Computed values

CsGeTeS2 [P1] by DFT-r2SCAN → theoretical band gap 1.50 eV
AlGa3N2P2 [Pmm2] by DFT-PBEsol → theoretical band gap 0.00 eV
CaNiSi [P4/nmm] by DFT-HSE06 → theoretical band gap 0.00 eV
S3SeSi2 [Cm] by DFT-HSE06 → theoretical band gap 3.49 eV
L12 Co3V by HSEsol → theoretical band gap 0.00 eV
GaAlSb2 [P3m1], -1% uniaxial strain along [0001] by M08-HX → theoretical band gap 3.10 eV
TaTi [P4/nmm] by DFT-r2SCAN → theoretical band gap 0.00 eV
Ca2HfSe4 [I4/mmm] by WC → theoretical band gap 0.00 eV
Ca2Cu2PAs [P-6m2], -0.8% uniaxial strain along [1-100] by DFT-HSE06 (remark: doubtful) → theoretical band gap 0.54 eV
Sc2H4S [R-3m] by DFT-r2SCAN → theoretical band gap 0.00 eV
Eu2H6Tc [Fm-3m] by DFT-HSE06 → theoretical band gap 0.85 eV
MgTe [Pmmn] by r2SCAN+D3(BJ) → theoretical band gap 3.10 eV [experimental value: MgTe (F-43m): band gap = 3.5 eV (quoted in the Experimental column of Table 1)]
indium monosulfide (InS) [Pnnm] by DFT-HSE06 → theoretical band gap 2.23 eV [experimental value: band gap = 1.9 eV (orthorhombic)]
wolframite-type magnesium tungsten oxide [P2/c], (001)-plane biaxial strain: -1% by DFT-HSE06 → theoretical band gap 4.97 eV [experimental value: MgWO4 (P2/c): optical gap = 4.17 eV (at an unstated temperature, by ultraviolet–visible spectroscopy, on a sample made by solid-state reaction)]
thorium oxysulfide (ThOS) [P4/nmm] by DFT-r2SCAN → theoretical band gap 1.53 eV [experimental value: optical gap = 2.22 eV (at an unstated temperature, by optical absorption, on a single crystal)]
B1 cadmium(II) oxide by DFT-HSE06 → theoretical band gap 0.88 eV [experimental value: band gap = 0.84 eV (100 K, thermoreflectance)]